First-principles data

Within r²SCAN, Eu₃MoO₆ [R-3] is found to have a magnetization of 1.62 T and a spin polarization at the Fermi level of 100 %. SrCuPuSe₃ [Cmcm] was studied in r2SCAN+rVV10, where its magnetization equals 0.39 T. kagome FeSn [P6/mmm] was studied in r²SCAN, where its magnetization equals 0.76 T and its spin polarization at the Fermi level equals 7 %. Within r2SCAN+rVV10, Rb₂BeVS₄ [Fddd] is found to have a magnetization of 0.056 T and a spin polarization at the Fermi level of 100 %. In the lab, Sr3Cr2O8 (monoclinic, orbitally ordered, C2/c) shows a saturation moment per atom of 0.1515 μB (single crystal, in a saturating field, 1.5 K, pulsed high-field magnetisation). Within r2SCAN+U, Sr₃Cr₂O₈ [P1] is found to have a magnetization of 0.13 T. Within r²SCAN, Ni2IrCu [Pmm2] is found to have a magnetization of 0.36 T and a spin polarization at the Fermi level of -39 %. In the lab, CoNi (Fm-3m) shows a saturation moment per atom of 1.2 μB (extrapolated to 0 K and infinite field, magnetic induction). CoNi [Pmmn] was studied in r²SCAN, where its magnetization equals 1.42 T and its spin polarization at the Fermi level equals -57 %. Within r2SCAN+rVV10, FeV₅Te₁₂ [P2₁/m] is found to have a magnetization of 0.23 T and a spin polarization at the Fermi level of 16 %.